Simulation summary

Sc3C2Cl (P-3m1); r2SCAN meta-GGA; formation energy: -1.20 eV per atom
6H-SiC (P63mc), -0.8% uniaxial strain along [0001]; MEAM (force field); volume: 10.3 Å³ per atom; vs measured: unstrained SiC (6-layer polytype, P63mc): volume 10.36 Å³/atom (diffraction)
C1 Er1 Ru3 (Pm-3m, no. 221); r2SCAN meta-GGA; logarithmic mean energy of the phonons that couple in r2SCAN: 21.8 meV; product of λ and the phonons' mean square energy in r2SCAN: 153 meV²; depairing current density without defects: 0 MA/cm²
Ge1 Hf2 Se1 Te1 (R3m, no. 160); r2SCAN+rVV10; density: 8.72 g/cm³; energy above competing phases: 35 meV/atom; cohesive energy: 5.55 eV/atom; states at Fermi level: 0.23 per eV per atom
K2 Se4 W1 (Fd-3m, no. 227); r2SCAN meta-GGA; magnetic moment: 0.00 μB per atom
Al3 B1 Mo2 Zr3 (Cmcm, no. 63); r2SCAN meta-GGA (remark: the magnetic order is undecided); magnetic moment: 0.07 μB per atom
B6 La1 (Pm-3m, no. 221); r2SCAN meta-GGA; volume: 10.2 Å³ per atom; vs measured: volume 10.26 Å³/atom (diffraction)
Ti3SnSe8 (P-3m1), sheet, 1 layer; PBE+D3(BJ); cleavage energy: 0.48 J/m²
Ca2 N1 (R-3m, no. 166), under biaxial strain of +0.75% in the (0001) plane; DFT (PBEsol); lowest optical phonon at the zone centre (negative if imaginary): 168.5 cm⁻¹
B2 N1 P1 (P3m1, no. 156); DFT (PBE) (remark: doubtful); static dielectric constant: 9.8
NaIn (Fd-3m); r2SCAN meta-GGA; density of states within about 0.2 eV of the Fermi level: 0.155 states/eV per atom; mean Fermi velocity: 7.110 10⁵ m/s
Hg1 K2 Te2 (Pbam, no. 55); r2SCAN+rVV10; calculated band gap: 1.90 eV
N1 W2 (I41/amd, no. 141); revPBE; density of states within about 0.2 eV of the Fermi level: 0.569 states/eV per atom
KReBr4Cl2 (C2/c); r2SCAN meta-GGA; formation energy: -0.94 eV per atom
Pd1 S2 Zr1 (P3m1, no. 156); r2SCAN meta-GGA; density: 5.57 g/cm³; energy above competing phases: 91 meV/atom; cohesive energy: 5.19 eV/atom
Be1 Ca2 N4 Sc2 (I4/mmm, no. 139); HSE06 hybrid DFT; calculated least direct gap: 1.34 eV